DFT results

DFT-r2SCAN predicts that the Mg-Pd-In compound Mg5Pd4In4 (space group #87) has a first-neighbor distance r(Mg–Pd) of 2.63 Å and a first-neighbor distance r(Pd–In) of 2.70 Å.
PBE0@PBE predicts that TlBa2PCl2(11-20) surface (space group #187) (8.9 Å thick) has a valence band maximum below the vacuum level of 3.59 eV.
r²SCAN+rVV10 predicts that C4H3N2O3PZn (space group P21/c) has an electric field gradient Vzz at Zn of -3.89 ×10²¹ V/m², an EFG asymmetry parameter η at the Zn site of 0.52, an absolute value of eQV_zz/h at the zinc nucleus of 11.5 MHz, a highest zero-field quadrupole resonance frequency of the Zn nuclei of 3.29 MHz, an electric field gradient Vzz at P of 1.97 ×10²¹ V/m² and an EFG asymmetry parameter η at the P site of 0.68.
PET-OMat-S (machine-learned potential) gives sodium carbide (NaC) (space group #142) a formation energy per atom of 0.15 eV/atom. Measurements on it find a formation enthalpy of 17.16 kJ/mol for Na2C2, or 0.04446 eV/atom (298 K).
DFT-r2SCAN gives rhodium palladium antimonide (Rh3PdSb2) (space group #26) a per-atom electron population of the occupied Rh(4d) states of 8.5, an occupied Rh 4d band center relative to the Fermi level of -2.56 eV, a per-atom electron population of the occupied Pd(4d) states of 9.4, an occupied Pd 4d band center relative to the Fermi level of -3.24 eV, a per-atom electron population of the occupied Sb(5s) states of 1.5 and an occupied Sb 5s band center relative to the Fermi level of -10.83 eV.
DFT-r2SCAN gives CH2HgN5 (space group #14) a non-SOC r2SCAN band gap of 3.61 eV.
r²SCAN+SOC predicts that free carriers (electrons) in CdAg4Ge2S7 (space group #9) has a Seebeck coefficient α for a doping density of 1e+18/cm³ at 300 K of -275 μV/K, a Seebeck coefficient α for a doping density of 1e+19/cm³ at 300 K of -109 μV/K and a Seebeck coefficient α for a doping density of 1e+20/cm³ at 300 K of -30 μV/K.
r²SCAN+rVV10 gives Fd-3m LaNi2(110) on F-43m AlSb(110) a minimum distance across the interface d_min of 2.31 Å and an interface dipole potential of -1.67 eV.
DFT-HSE06 gives a substitutional nitrogen impurity at the sulfur site (N_S) in Ga2TeS2 (space group #9) (Wyckoff position 4a (0.03, 0.41, 0.11)) (remark: further charges may be stable) a (0/-) defect level above the top of the valence band of 0.15 eV and a (0/-) defect level below the bottom of the conduction band of 2.38 eV.
DFT-r2SCAN gives silver gold fluoride (Ag5AuF4) (space group #8) an electronic part of the relative permittivity (εel) of 5.94, an ionic dielectric constant ε_ion of 4.91, a refraction index of 2.44, a birefringence of 0.342, a below-bandgap Fresnel reflectance of 0.175 and an electronic polarisability of 24.0 Å³ per formula unit.
r²SCAN+SOC gives NbFr5O4F2 (space group #38) a SOC-induced valence-band spin splitting of 4 meV, a linear spin-splitting coefficient for holes of 0.09 eV Å, a magnitude of the conduction-band spin splitting of 1 meV and a SOC-induced spin-splitting parameter α (conduction band) of 0.08 eV Å.
r²SCAN+rVV10 gives C2H4N2O2 (space group #14) a per-atom electron population of the occupied C(2p) states of 2.6, a band center ε_2p − E_VBM of occupied C states of -5.11 eV, a per-atom electron population of the occupied H(1s) states of 0.5, a band center ε_1s − E_VBM of occupied H states of -6.76 eV, a per-atom electron population of the occupied O(2p) states of 4.5 and a band center ε_2p − E_VBM of occupied O states of -3.28 eV.
WC gives C10H10Cl4N2Pt (space group C2/m) a calculated band gap of 0.74 eV.
SevenNet-l3i5 (machine-learned potential) gives In2GaNAs2 (space group P3m1) a formation energy per atom of -0.05 eV/atom.
rVV10 gives α-As a lattice parameter a of 3.842 Å and a unit-cell parameter c of 11.149 Å. When As (R-3m) is measured, a = 3.754, c = 10.52 Å.
r²SCAN+U predicts that vanadium molybdenum oxide (V3MoO6) (space group #146) has a vibrational contribution to the free energy at 50 K of 68 meV atom⁻¹, a vibrational contribution to the free energy at 100 K of 68 meV atom⁻¹, a vibrational contribution to the free energy at 200 K of 61 meV atom⁻¹, a vibrational contribution to the free energy at 298 K of 47 meV atom⁻¹, a vibrational contribution to the free energy at 600 K of -30 meV atom⁻¹ and a vibrational contribution to the free energy at 1000 K of -189 meV atom⁻¹.
HSEsol gives tin germanide (Sn3Ge2) (space group #8) ([100], [010] shear strain component = +3.6%) a calculated band gap of 0.00 eV.
DFT-PBEsol gives TlTaF6 (space group R-3m) a calculated band gap of 5.65 eV.
r²SCAN+SOC predicts that positive charge carriers (holes) in UCs2O2Br4 (space group #14) (remark: The holes are so heavy that they may hop rather than move in bands, which the calculation assumes) has a maximum PF/τ at 300 K of 2.4 ×10¹⁰ W/(m K² s).
vdW-DF-cx predicts that GeSe (space group #194) has a calculated band gap of 0.00 eV. In the lab, GeSe (Pnma) shows a band gap of 1.2 eV (optical).
PBEsol+DMFT predicts that Ni4La2AsPN2 (space group #38) has a largest long-lived d-shell local moment in the paramagnetic state of 0.115 μB, a max. d-shell μ_inst of 1.060 μB and a mass enhancement m*/m of 1.390.
DFT-HSE06 predicts that a tungsten–hydrogen defect pair (W_Mo–H_i) in molybdenite (MoS2) (space group #194) has a (+/0) defect level above the top of the valence band of 0.93 eV, a (+/0) defect level below the bottom of the conduction band of 0.50 eV, a (0/-) defect level above the top of the valence band of 1.20 eV and a (0/-) defect level below the bottom of the conduction band of 0.24 eV.
DFT-PBEsol gives the Au-Ag compound Au4Ag (space group #139) a softest optical mode frequency at q = 0 (negative if unstable) of 48.57 cm-1, a ρab (phonon-limited, 300 K) of 2.515 μΩ·cm, a phonon-limited resistivity along the c axis at 300 K of 3.141 μΩ·cm, a dimensionless electron–phonon coupling λel-ph of 0.169 and an average distance an electron travels between collisions at 300 K of 34.76 nm.
DFT-r2SCAN gives α-Ta5Si3 (space group #140) a ΔSC of 0.087 meV, a London length λL of 95 nm, a superconducting coherence length of 510 nm, a phonon-enhanced Sommerfeld coefficient of 11 mJ/(K² mol of formula units), a spin-summed density of states at the Fermi energy of 0.41 per eV per atom and a plasma frequency ωp of 2.5 eV.
WC gives AgLaSrSTe2 (space group #63) a directionally averaged hole effective mass (harmonic mean) of 0.505 m0.
B3PW91 predicts that hafnium tin oxide (HfSnO4) (space group #15) has a calculated band gap of 5.17 eV.
DFT-r2SCAN predicts that the (110) surface of Sc3Ru4In (space group Im-3m) has a surface energy γ of 1.94 J m⁻².
DFT-r2SCAN predicts that bismuth niobium nickel selenide (BiNbNiSe3) (space group #11) has an orbital-resolved DOS at EF for Bi 6s (eV⁻¹ per Bi atom) of 0.008, an orbital-resolved DOS at EF for Bi 6p (eV⁻¹ per Bi atom) of 0.76, an orbital-resolved DOS at EF for Ni 3d (eV⁻¹ per Ni atom) of 0.42, an orbital-resolved DOS at EF for Nb 4d (eV⁻¹ per Nb atom) of 0.53 and an orbital-resolved DOS at EF for Se 4p (eV⁻¹ per Se atom) of 0.16.
r²SCAN+rVV10 gives sodium thallium uranium sulfide (NaTl2US4) (space group #10) an energy above the hull (EAH) of 13 meV atom⁻¹, a cohesive energy of 4.18 eV/atom, a density of 6.48 g/cm^3 and a formation energy with SOC of -1.130 eV/atom.
DFT-r2SCAN predicts that the Au-Zn compound Au2Zn3 (space group #164) has a formation energy per atom of -0.21 eV/atom.
DFT-r2SCAN predicts that the Zr-Co-Pt compound ZrCo4Pt (space group #216) has an average volume of zirconium atoms by Bader partitioning of 12.4 Å3, an average volume of cobalt atoms by Bader partitioning of 11.6 Å3 and an average volume of platinum atoms by Bader partitioning of 19.7 Å3.
DFT-r2SCAN predicts that Nb3SiS6 (space group #182) has a spectral reflectance R(λ) at 450 nm of 44 %, a spectral reflectance R(λ) at 550 nm of 45 %, a spectral reflectance R(λ) at 633 nm of 44 % and a spectral reflectance R(λ) at 650 nm of 43 %.